DFT results

formula  symmetry  case  method  remark  result  measured
BaMgS2  I-42d  -  HSEsol  -  magnetic moment 0.00 μB per atom  -
Pb3Ge3WO12  R3  -  PET-OMat-S (machine-learned potential)  -  G_VRH 9.46 GPa; polycrystalline Young's modulus (Hill) 25.38 GPa; second-order elastic constant C11 37.00 GPa; second-order elastic constant C12 22.44 GPa; second-order elastic constant C13 16.25 GPa; second-order elastic constant C33 57.76 GPa  -
hexagonal close-packed elemental ruthenium(10-10) surface  -  thickness t = 11.8 Å  DFT-LDA  -  electronic density of states near the Fermi level (within about 0.2 eV) 1.176 states/eV per atom  -
3C-carborundum  -  at 5 GPa  DFT (PBEsol)  -  CBM effective mass 0.29 m_0  SiC (zincblende, F-43m) at ambient pressure: electron mass = 0.31 m_e
SiGe  P3m1  -  DFT (PBEsol)  -  bulk modulus 81 GPa  -
V3Mg4NaO12  I-42d  -  r2SCAN meta-GGA  -  crystallographic density D_x 3.41 g/cc; E_hull (compound itself excluded from the hull) -24 meV/atom; cohesion energy 5.60 eV per atom  -
PtCo2Cs2Se4  Fmmm  -  r2SCAN+rVV10  -  crystallographic density D_x 6.16 g/cc; E_hull (compound itself excluded from the hull) 58 meV/atom; cohesion energy 3.88 eV per atom  -
Sr3BaTe4  Pm-3m  -  DFT (PBEsol)  -  S-wave velocity of the polycrystalline material 2.021 km s⁻¹; elastic-constant Debye temperature T_D 199.2 K  -
PaBa2S6  I-4m2  -  r2SCAN meta-GGA  -  ΔH_f -1.78 eV per atom  -
Cs2PbCdTe4  I-42m  -  r2SCAN+rVV10  -  bulk modulus 19 GPa  -
K2PdAs2  Cmcm  -  r2SCAN+rVV10  -  maximum phonon frequency ω_max at the Gamma point (no NAC) 287 cm-1; ν (strongest Raman line) 287 cm-1; scattering efficiency S of the strongest band at Raman shifts above 50 cm⁻¹ 8438.5 10⁻⁹ per cm and steradian; total Raman efficiency S_tot for shifts above 50 cm⁻¹ without LO lines 19985.1 10⁻⁹ per cm and steradian; area of the most intense Raman band as a percentage of the total spectral area 42 %  -
Mn2ScB2  I4/mmm  -  r2SCAN meta-GGA  -  shear modulus G 121 GPa; Young modulus 283 GPa  -
CoCrO5P  C2/c  -  r2SCAN+U  -  crystallographic density D_x 4.26 g/cc; E_hull (compound itself excluded from the hull) 11 meV/atom  -
B1 rubidium iodide  -  at 1 GPa  DFT (PBEsol)  doubtful  directionally averaged linear coefficient of thermal expansion (CTE) at 300 K 27.87 ppm/°C; heat-capacity-weighted average of the mode Grüneisen parameters at 300 K 1.471  RbI (NaCl type, Fm-3m) at ambient pressure: linear thermal expansion coefficient = 43 10⁻⁶/K; RbI (rock salt, Fm-3m) at ambient pressure: Grüneisen parameter = 1.487 (single crystal, 295 K)
Ba4PtHg3  Im-3m  wavelength: 800, thickness: 10  DFT (PBEsol)  -  metric chroma (C*) 8; solar-weighted absorptance of a planar surface 40 %; T_vis (10 nm film) 36 %; width of the energy window where the principal components of Re ε differ in sign 0.00 eV  -
Sn4PtPd  P4/mmm  -  r2SCAN meta-GGA  -  crystallographic density D_x 9.49 g/cc; E_hull (compound itself excluded from the hull) 3 meV/atom; cohesion energy 4.19 eV per atom; DOS at the Fermi level 0.30 per eV per atom  -
Be2BaSe3(221) surface  Cmcm  -  r2SCAN+rVV10  -  specific surface energy 0.48 J/m^2  -
ReTiLaKO6  P42/mmc  -  r2SCAN meta-GGA  -  largest local moment 1.15 μ_B; magnetic polarization J 0.00 T; absolute DOS spin polarization at E_F 0.0 %; energy of the lowest non-ferromagnetic order relative to the ferromagnetic state -188 meV per magnetic atom  -
purple plague (AuAl2)  Fm-3m  -  DFT (PBEsol)  -  bulk modulus 115 GPa  -
NiK2Te2  Immm  -  HSE06 hybrid DFT  -  theoretical E_g (direct) 2.24 eV  -
NaMnO2 (sodium manganese(III) oxide)  Cm  -  r2SCAN+U  -  theoretical E_g (direct) 2.24 eV  -
NaAs3O4Cl2  P1  -  r2SCAN+rVV10  -  ΔH_f -1.38 eV per atom  -
V2LaB6  Immm  -  DFT (PBE)  -  magnetic moment 0.00 μB per atom  -
In2CoLi  Fm-3m  -  r2SCAN meta-GGA  -  atomic volume 16.2 Å3/atom  -
TlNaF4  I41/amd  -  r2SCAN meta-GGA  -  theoretical band gap 2.75 eV  -
Al3Ga3NAs5  Pmm2  neutral vacancy on the aluminum sublattice (V_Al) (site 3 of 3), 24 atoms/cell  DFT (PBE)  -  average nearest-neighbor outward relaxation at the defect site -0.146 Å; largest displacement of a host atom 0.194 Å  -
hcp aluminium  -  -  DFT (PBEsol)  -  atomic volume 16.3 Å3/atom  Al (Fm-3m): volume = 16.41 Å³/atom (diffraction)
Na3CsF4  Pm-3m  -  DFT (PBE)  -  G_VRH 15.91 GPa; polycrystalline Young's modulus (Hill) 40.72 GPa; highest Gamma-point phonon wavenumber of the calculated cell 316.6 cm-1; isotropic Poisson ratio (VRH) 0.280; longitudinal wave speed c_L in a polycrystal 4.127 km s⁻¹; S-wave velocity of the polycrystalline material 2.282 km s⁻¹  -
TiSeCl  Pmmn  -  r2SCAN, for the best-conducting or the mean polarisation  -  lowest plasmon excitation energy (polarization-averaged or polarized along the best-conducting direction) 1.66 eV  -
NiPdSi2  Pmc21  -  DFT (PBE)  -  a-axis lattice constant 3.396 Å; lattice parameter b 5.931 Å; unit-cell parameter c 5.411 Å; crystallographic density D_x 6.744 g/cc; ⟨d_NN⟩ 2.349 Å  -
NbCuO3  C2/m  -  r2SCAN+rVV10  -  theoretical band gap 1.27 eV  band gap = 1.89 eV (powder, diffuse reflectance)
MnCdO2  P4/mmm  start: HSE06  G₀W₀@HSE06  -  QP energy gap E_g from HSE06-based G0W0 2.26 eV; G0W0/HSE06 lowest spin-allowed direct bandgap 2.33 eV; exchange splitting of the conduction band minimum from G0W0 on top of HSE06 0.00 eV; energy separation between spin-up and spin-down valence band maxima from one-shot GW on HSE06 0.00 eV  -